First-principles data

crystal, symmetry, system, expt., functional, remark, volume [Å³ per atom]
tetragonal PbVO3, -, -, "volume = 13.49 Å³/atom (293 K, diffraction)", r2SCAN+rVV10, -, 13.2
LuCl3, "P63/m, #176", -, -, r2SCAN+D3(BJ), -, 24.2
SrNi2As2, I4/mmm, -, -, HSE06, doubtful: it relaxed to a cell whose proportions differ from the given one's by over 8%, 17.4
BiTe2, "P-3m1, #164", -, -, r2SCAN+rVV10, -, 33.3
VRhAs, "Pnma, #62", -, -, r2SCAN, -, 14.7
CaSc2O4, Pnma, -, volume = 11.80 Å³/atom (diffraction), r2SCAN, -, 11.7
Mg3ZnO4, Cmmm, at 4 GPa, -, MS-B86bl, -, 9.5
beta-Ga2Se3, "Cc, #9", -, volume = 24.56 Å³/atom (diffraction), SevenNet-0 (machine-learned potential), -, 26.0
SrIr2O5, "Pbcm, #57", -, -, r2SCAN, -, 11.8
ordered CdGe0.5Si0.5As2, "I-4, #82", -, -, r2SCAN+rVV10, -, 24.3
Na2Fe(CO3)(PO4), "P21/m, #11", -, -, r2SCAN+U, -, 12.5
Rb4K3O2I3, "Immm, #71", -, -, r2SCAN+rVV10, -, 34.6
NbAl4, I4/m, -, -, PBEsol, -, 16.0
In2O3, "Pna21, #33", -, In2O3 (R-3c): volume = 12.61 Å³/atom (diffraction), r2SCAN+rVV10, -, 13.4
FeCo5Ga6, "Immm, #71", -, -, r2SCAN, -, 11.8
C16H11BrO, P1, -, -, r2SCAN+rVV10+SOC, -, 10.1